* NbFeSi (P2_1/m, #11): DFT-r2SCAN Nb 4d PDOS per atom integrated over occupied states 4.5, DOS-weighted average of E − EF over occupied Nb 4d states -2.83 eV, Fe 3d PDOS per atom integrated over occupied states 6.8, DOS-weighted average of E − EF over occupied Fe 3d states -2.76 eV, Si 3p PDOS per atom integrated over occupied states 3.0, DOS-weighted average of E − EF over occupied Si 3p states -4.02 eV
* Mo3Se3S2Te (P1, #1), on the lattice of Hf3Se3S2Te: rVV10 (remark: without LO-TO splitting) maximum zone-center phonon frequency (no LO-TO splitting) 420 1/cm
* CH2ClHgN5 (P2_1/c, #14): DFT-HSE06 calculated electronic band gap 3.96 eV
* LaTiAlGe2 (I-4m2), neutral Ti-on-Al antisite, 25-atom cell: DFT-HSE06 D(E) averaged from about 0.4 eV below to about 0.4 eV above EF 0.513 states/eV per atom
* La2Ta2O7F2 (C2/m, #12): DFT-r2SCAN αe 5.24, electron polaron binding energy 409 meV, mean energy of the longitudinal polar phonons 73 meV
* HfSiAs (P4/nmm, #129): DFT-r2SCAN CIELAB lightness L* 72, redness (a*) -2, b* (CIELAB color) -6, chroma in the CIE L*a*b* colour space 7
* GdAgS2 (P4_12_12, #92): DFT-r2SCAN average volume per atom 23.3 Å3/atom; vs experiment: GdAgS2 (P21): volume = 22.65 Å³/atom (diffraction)
* YSc4O (021) surface (Cmcm, #63), outermost layer Sc, subsurface Sc and ScO: DFT-r2SCAN surface energy per unit area 1.22 J/m^2
* SrPt4Bi12 (Im-3, #204): r2SCAN+rVV10 formation enthalpy -0.28 eV per atom
* KNaBe2F6 (C2/c, #15): DFT-r2SCAN convex hull distance ΔE_hull 0.0 meV/atom, cohesive energy per atom 4.84 eV per atom, theoretical density 2.64 g/cm3
* ZrFe2Si2 (I4/mmm): DFT-r2SCAN bulk modulus B 161 GPa
* Cu3RuF8 (C2, #5): DFT-r2SCAN average volume per atom 13.2 Å3/atom
* HfRuPtGa (I-4m2, #119): DFT-r2SCAN ηQ(Hf) 0.00, Ru-site Vzz 4.05 ×10²¹ V/m², ηQ(Ru) 0.00
* Al11O15N (P1): DFT-r2SCAN electron-phonon contribution to the band gap temperature coefficient at 300 K (fixed lattice) -0.64 meV/K, constant-volume zero-point band-gap renormalisation -844 meV, explicit electron-phonon contribution to the Eg shift at 300 K (zero-point plus thermal) -927 meV
* NaLaHg2Ti4O12 (Imm2, #44): r2SCANh calculated electronic band gap 3.04 eV
* FrPdTe (C2/m, #12): r2SCAN+rVV10 distance between the nearest palladium and tellurium atoms 2.60 Å, distance between the nearest francium and palladium atoms 3.48 Å